Bi2Cu2O2TeSe (P4mm), positive charge carriers (holes) by HSE06+SOC → Seebeck coefficient at 900 K (doping 1e+18 per cm³) -14 μV/K, Seebeck coefficient at 900 K (doping 1e+19 per cm³) 33 μV/K, Seebeck coefficient at 900 K (doping 1e+20 per cm³) 248 μV/K, Seebeck coefficient at 900 K (doping 1e+21 per cm³) 128 μV/K
TaVSi6C8 (Pm), +3% strain applied along the [100] axis by PBEsol → reflectance at 589 nm 32.54 %, refractive index at 589 nm 3.417, extinction coefficient at 589 nm 0.866, refractive index at 193 nm 3.004, extinction coefficient at 193 nm 1.972
P63/mmc SrIn2P2(0001)/P-3m1 SrMg2N2(0001) interface by r2SCAN+rVV10 → work of separation 1.10 J/m², shortest distance across 2.20 Å, interface dipole 1.63 eV
NbV3O10 (P-4m2) by r2SCAN+SOC → undoped conductivity over relaxation time (a, 900 K) 0.0013 ×10¹⁸ per Ω m s, undoped conductivity over relaxation time (c, 900 K) 0.00022 ×10¹⁸ per Ω m s
BaZnGa (Cmce) by r2SCAN → mean Bader charge (Ba) 1.20 e, mean Bader charge (Zn) -0.47 e, mean Bader charge (Ga) -0.73 e
full-Heusler Pd2TiSn by HSE06+D3 → formation energy -0.82 eV per atom
TlInCr2O8·2H2O (C2/m) by HSE06 → calculated band gap 3.28 eV
K2LaNpTe4 (P2/m) by r2SCAN+rVV10 → energy above hull 0.0 meV/atom, cohesive energy 4.21 eV/atom, density 5.32 g/cm³, formation energy with spin-orbit coupling -1.557 eV/atom
Cu2Ag (P63/mmc) by r2SCAN → formation energy 0.20 eV per atom
lithium orthotantalate (Li3TaO4) (P2/c), conduction electrons by HSE06+SOC → highest power factor over relaxation time (300 K) 14 ×10¹⁰ W/(m K² s), highest power factor over relaxation time (600 K) 30 ×10¹⁰ W/(m K² s), highest power factor over relaxation time (900 K) 37 ×10¹⁰ W/(m K² s)
Ca2Pt3Zn (R-3m) by r2SCAN → width of hyperbolic range 0.00 eV, mean interband ε2 from 800 to 2500 nm 40
MgMn4O8 (Pc) by r2SCAN+U → effective density of valence states at 300 K 4.3e+19 per cm³, distance to the next valence band of its spin 0.26 eV, distance to the valence top of the other spin 0.17 eV
CoSbS (Pbca) by r2SCAN → bulk modulus 122 GPa
rock-salt calcium telluride by r2SCAN → shear modulus (Hill average) 26.43 GPa, Young's modulus (Hill average) 65.01 GPa, elastic constant C11 90.86 GPa, elastic constant C12 14.73 GPa, elastic constant C44 20.63 GPa, highest zone-centre vibration of the computed cell 169.1 cm⁻¹
TaV (P63/mmc) by r2SCAN → nearest neighbours (V–V) 2.46 Å, nearest neighbours (Ta–V) 2.58 Å
BaCuScTe3 (Cmcm), (001) face, half a plane of BaCuTe termination above Te, from the bulk band edges by HSE06 → surface electron affinity 3.56 eV
Ag3Hg (Pm-3m) by PBEsol → density of states within about 0.2 eV of the Fermi level 0.264 states/eV per atom, mean Fermi velocity 12.31 10⁵ m/s
Ba3P2Se8 (P21/c), F replacing Se (F_{Se}), Wyckoff position 4e (0.12, 0.55, 0.15), at the chemical potential limit most favorable to the defect by r2SCAN+rVV10 with HSE06 band edges → formation energy with Fermi level at valence band top (charge +1) 0.42 eV, formation energy with Fermi level at valence band top (charge 0) 1.75 eV, formation energy with Fermi level at valence band top (charge -1) 2.80 eV
BaYPt2Zn2 (P-3m1) by r2SCAN → resistivity times mean free path along worst axis 30.6 ×10⁻¹⁶ Ω m²
Hf5Mn4Rh (P4/mmm) by r2SCAN (remark: metallic, and in good metals electrons carry most of the heat) → bulk over shear modulus 1.87, longitudinal sound speed 4.29 km/s, transverse sound speed 2.39 km/s, mean sound speed 2.67 km/s, Debye temperature 312 K, minimum lattice thermal conductivity 0.78 W/(m K)
CrB-type nickel monoboride, at 300 kelvin by r2SCAN → frequency below which heat is carried (50%) 123 cm-1, frequency below which heat is carried (90%) 208 cm-1
LuBi2O4Cl (P4/mmm) by r2SCAN → percent change of axes for 1 percent of volume (a) 0.17, percent change of axes for 1 percent of volume (c) 0.65
Ta2Fe6B (I4/mmm) by r2SCAN+SOC → orbital moments (spins along c, B) 0.002 μB, orbital moments (spins along a, B) 0.003 μB
Ba2BiTcO6 (I4/m) by r2SCAN → energy above hull 49 meV/atom, cohesive energy 5.15 eV/atom, density 7.34 g/cm³, formation energy with spin-orbit coupling -2.131 eV/atom
zirconium tungstate (ZrW2O8) (P213) by rVV10 → bulk modulus 92 GPa [experiment: bulk modulus 72.5 GPa (cubic)]
K2Cu3CoF12 (P-1) by r2SCAN+U → mean Bader basin volume (K) 19.9 Å³, mean Bader basin volume (Cu) 8.6 Å³, mean Bader basin volume (Co) 7.3 Å³, mean Bader basin volume (F) 13.8 Å³
CaRh4Si2 (P42/mnm) by r2SCAN → states at the Fermi level 0.79 per eV per atom
NiAs-type PtPb by BEEF-vdW → volume 24.0 Å³ per atom [experiment: volume 21.49 Å³/atom (diffraction)]
TiVMn2 (Fm-3m) by r2SCAN → magnetisation 0.19 T, spin polarisation at Fermi level -67 %
AuGeP (R3m) by r2SCAN → calculated least direct gap 1.49 eV, calculated band gap with spin-orbit coupling 0.82 eV
CoIn2TeO8 (Cmmm), at 300 kelvin by r2SCAN+U → lattice thermal conductivity (a) 11 W/(m K), lattice thermal conductivity (b) 8.0 W/(m K), lattice thermal conductivity (c) 9.9 W/(m K)
CaAu2Zn2Ga (P-3m1) by r2SCAN → mean Bader charge (Ca) 1.45 e, mean Bader charge (Au) -1.12 e, mean Bader charge (Zn) 0.25 e, mean Bader charge (Ga) 0.29 e